crystal; symmetry; functional; volume per atom [Å3/atom]; experimental value
LiTlSSe; Cc; r²SCAN; 25.5; -
Ra2MoO4; Pnma; r²SCAN; 19.4; -
RuPd3Si2Ge2; Pm; r²SCAN; 15.0; -
DyWC2; Pnma; r²SCAN; 13.0; -
gallium antimonate (GaSbO4); P21212; r²SCAN; 10.6; -
HgZnSe2; P63mc; PBEsol; 25.5; -
Ta2Ru6C; Fm-3m; r²SCAN; 13.6; -
Bi2OS2; Ibam; r²SCAN+rVV10; 21.6; -
pyrite-type platinum pernitride; -; HSE06; 9.1; -
IrPt5Zn3Al3; P3m1; MS2; 13.9; -
SmScRu2Si2; Pmn21; r²SCAN; 17.3; -
Fe2BiO; P21/m; r²SCAN; 18.4; -
Ba4MgS5; R-3m; PET-OMAD-S+D3(BJ) (machine-learned potential); 27.5; -
Pt7Ge2Sb; I4/mmm; r²SCAN; 16.6; -
CdGaCl3; Pnma; r²SCAN+rVV10; 24.9; -
Zr3TiSb2; Immm; r²SCAN; 21.7; -
YbV2O6; C2/m; r²SCAN+U; 11.9; -
In2S2BrI; Cm; LDA; 28.7; -
Ni3FeS4; P-43m; r²SCAN; 17.1; -
TiY3N4; Pm; LDA; 14.9; -
Ba3SnNb2O9; P-3m1; r²SCAN; 15.5; -
V3Mo3Ni2; R32; PBEsol; 13.2; -
CaV2O4; P21/c; r²SCAN+U; 10.6; CaV2O4 (Pnma): volume 10.54 Å³/atom (diffraction)
FePd4; I4/m; r²SCAN; 14.5; -
Sr2Ca2Zn2P2BiSb; Cm; HSE06; 27.1; -
TaFe4Cd; F-43m; r²SCAN; 13.6; -
BeZn3SeS3; Pmm2; r²SCAN; 18.9; -
KCaAsCl6; P312; r²SCAN+rVV10; 29.1; -
Ni3RhZr8; P422; PBEsol; 18.1; -
Ba3Zn9In2; Immm; r²SCAN; 23.3; -
Ti3RuZn4; P4/mmm; r²SCAN+D3(BJ)-ATM; 14.8; -
Zr4ON3; Pm-3m; optB86b-vdW; 11.9; -